C4H7O5N (P212121, Z = 4, 293 K, diffraction) by measurement -> cell volume V 573.7 Å³, or 8.44 Å³ per atom
C49H26 (P1, 75 atoms per cell, 120 K, diffraction) by measurement -> cell volume V 781.4 Å³, or 10.42 Å³ per atom
MnGa2Se4 (defect chalcopyrite, I-4, 14 atoms per cell) by measurement -> cell volume V 346.8 Å³, or 24.77 Å³ per atom
LiPd2Ge (Heusler L21, Fm-3m, Z = 4, 300 K, powder XRD) by measurement -> cell volume V 216.9 Å³, or 13.56 Å³ per atom
Hf (hexagonal, P63/mmc, 2 atoms per cell) by measurement -> cell volume V 44.87 Å³, or 22.44 Å³ per atom
BaZr2F10 (C2/c, Z = 4, diffraction) by measurement -> cell volume V 777.8 Å³, or 14.96 Å³ per atom
KAs4ClO6 (P6/mmm, 12 atoms per cell, diffraction) by measurement -> cell volume V 212.1 Å³, or 17.68 Å³ per atom
ThTi2O6 (C2/c, 36 atoms per cell, diffraction) by measurement -> cell volume V 434.5 Å³, or 12.07 Å³ per atom
C5H4O3N2 (Cmc21, 56 atoms per cell, 298 K, diffraction) by measurement -> cell volume V 540.6 Å³, or 9.65 Å³ per atom
DyZn (CsCl type, Pm-3m, 2 atoms per cell, 298 K) by measurement -> cell volume V 45.19 Å³, or 22.60 Å³ per atom
Er5Ir4Si10 (Sc5Co4Si10 type, P4/mbm, 38 atoms per cell) by measurement -> cell volume V 661.2 Å³, or 17.40 Å³ per atom
Pd3Sn (cubic (fcc), Pm-3m, 4 atoms per cell) by measurement -> cell volume V 62.57 Å³, or 15.64 Å³ per atom
LiMn2O4 (Fd-3m, 56 atoms per cell, diffraction) by measurement -> cell volume V 558.7 Å³, or 9.98 Å³ per atom
UOs2 (MgCu2 type, Fd-3m, 24 atoms per cell) by measurement -> cell volume V 423.9 Å³, or 17.66 Å³ per atom
CrS (NiAs type, P63/mmc, Z = 2, composition may deviate from nominal) by measurement -> cell volume V 59.72 Å³, or 14.93 Å³ per atom
CsCo2Se2 (I4/mmm, 10 atoms per cell, 100 K, neutron powder diffraction) by measurement -> cell volume V 222 Å³, or 22.20 Å³ per atom
Ba2Mn2Bi2O (P63/mmc, 14 atoms per cell) by measurement -> cell volume V 401.5 Å³, or 28.68 Å³ per atom
GaTa4Se8 (cubic lacunar spinel, F-43m, 52 atoms per cell, polycrystal, 298 K, X-ray diffraction) by measurement -> cell volume V 1120 Å³, or 21.54 Å³ per atom
BaPt4Ge12 (Im-3, 34 atoms per cell, 295 K, powder X-ray diffraction) by measurement -> cell volume V 654.8 Å³, or 19.26 Å³ per atom
CuI (γ, F-43m, Z = 4) by measurement -> cell volume V 227 Å³, or 28.37 Å³ per atom
CeCoGe3 (I4mm, Z = 2, diffraction) by measurement -> cell volume V 183.4 Å³, or 18.34 Å³ per atom
U2Ta2O7 (Fd-3m, Z = 8, diffraction) by measurement -> cell volume V 1115 Å³, or 12.67 Å³ per atom
LiInO2 (tetragonal, α-LiFeO2 type, I41/amd, 16 atoms per cell, X-ray diffraction) by measurement -> cell volume V 174.1 Å³, or 10.88 Å³ per atom
CuFeS2 (chalcopyrite, I-42d, Z = 4) by measurement -> cell volume V 293 Å³, or 18.31 Å³ per atom
NpPd3 (Pm-3m, 4 atoms per cell, diffraction) by measurement -> cell volume V 67.37 Å³, or 16.84 Å³ per atom
Ho8CoIn3 (P63mc, Z = 2, X-ray powder diffraction) by measurement -> cell volume V 632.5 Å³, or 26.35 Å³ per atom
NH13HgC6O2Se (P21, Z = 2, 293 K, diffraction) by measurement -> cell volume V 534.5 Å³, or 11.13 Å³ per atom
BaCINO (Pnma, Z = 4, 298 K, powder X-ray diffraction) by measurement -> cell volume V 470.5 Å³, or 23.53 Å³ per atom
Fe4Te2C11O11 (Pccn, 112 atoms per cell, diffraction) by measurement -> cell volume V 1887 Å³, or 16.85 Å³ per atom
K2NaBP2 (C2/m, 24 atoms per cell, diffraction) by measurement -> cell volume V 651.8 Å³, or 27.16 Å³ per atom
Sr3Fe2O7 (Ruddlesden-Popper n=2, I4/mmm, 24 atoms per cell) by measurement -> cell volume V 300.7 Å³, or 12.53 Å³ per atom
CeInCu2 (Fm-3m, Z = 4, diffraction) by measurement -> cell volume V 313.2 Å³, or 19.57 Å³ per atom